Simulation summary

We ran r²SCAN on Mg3Zn2O5 (space group C2/m, monoclinic) ((010)-plane biaxial strain: +0.75%) and found that its computed bandgap is 3.22 eV.

We ran r²SCAN with spin–orbit coupling on SrCoAs2 (space group P4/nmm, tetragonal) and found that its Co orbital moment for magnetization along [1 −1 0] is 0.069 μ_B and its Co orbital moment for magnetization along [110] is 0.041 μ_B.

We ran r²SCAN on Ba2Pd5As4 (space group Fmmm, orthorhombic) and found that its ΔEf is -0.75 eV/atom.

We ran r²SCAN shifted to the HSE06 gap on RbLi3Zn4F12 (space group Im-3) and found that its direct optical absorption onset E_onset at 10 μm⁻¹ is 8.44 eV, its direct absorption coefficient at 589 nm is 0.00 per μm and its theoretical maximum power conversion efficiency of a 0.5 μm thick solar cell from direct absorption is 0.0 %.

When CoAu2Sn2 (space group P3m1, trigonal) is calculated with LDA (remark: doubtful: it includes the strain energy of another functional's geometry), the ΔEf is -0.04 eV/atom.

We ran r²SCAN on MgGa9Al2 (space group P6/mmm, hexagonal) and found that its width of the hyperbolic region is 0.00 eV and its avg. Im ε_inter for λ from 800 to 2500 nm is 117.

When a neutral Te-on-Se antisite (next to 3 Sb) in a sheet of BiSbTe2Se (20-atom cell) is calculated with r²SCAN, the height difference Δz between the highest and lowest atoms is 7.618 Å, the mean outward displacement of first-shell atoms from the defect site is 0.032 Å and the largest displacement of a host atom is 0.085 Å.

When rubidium azide (space group R-3m, rhombohedral) (fixed KN3 cell) is calculated with SCAN0, the computed bandgap is 6.32 eV.

We ran r²SCAN+rVV10 on Fm-3m Yb(100) on R-3m RbLaO2(10-14) (remark: this method failed a lab check: work of separation) and found that its interfacial work of separation is 1.10 J/m².

When Eu8(CN)(CN2)3I9 (space group P3m1, trigonal) is calculated with HSE06, the computed bandgap is 2.60 eV.

We ran r²SCAN on Mg2In8Sn (space group P4/mmm) and found that its CIE 1976 lightness is 95, its CIE a* is -1, its color parameter b* is 0.00 and its CIE 1976 a,b chroma is 1.

When an InSiAsO6(11-22) slab (space group P312, trigonal) is calculated with r²SCAN, the surface energy γ is 1.47 J/m².

We ran PBEsol on the (010) surface of Ba2PtPd (space group P21/m) (6.9 Å film) and found that its WF is 2.69 eV.

We ran r²SCAN+rVV10 on V2MoO8 (space group P21/m) and found that its average volume per atom is 12.4 Å3/atom. Experimentally, V2MoO8 (Cmm2) has a volume of 13.18 Å³/atom (diffraction).

We ran r²SCAN+rVV10 on Zr2GeSiTe2 (space group P-4m2) and found that its mean Bader atomic volume of zirconium is 14.7 Å^3, its mean Bader atomic volume of germanium is 20.0 Å^3, its mean Bader atomic volume of silicon is 19.2 Å^3 and its mean Bader atomic volume of tellurium is 33.5 Å^3.

When KZnAs (space group P63/mmc, hexagonal) is calculated with r²SCAN with spin–orbit coupling (remark: The undoped crystal's own electrons and holes change the coefficient by 10 μV/K or more up to 10¹⁸ per cm³ at 900 K, and the second set's often at heavier doping and lower temperature too. Those values hang on the gap, and on giving electrons and holes the same relaxation time. r2SCAN usually makes a gap too narrow. HSE06 gives these bands a gap of 1.15 eV), the intrinsic carrier concentration at 600 K is 3.3e+15 per cm³ and the intrinsic carrier concentration at 900 K is 1.1e+17 per cm³.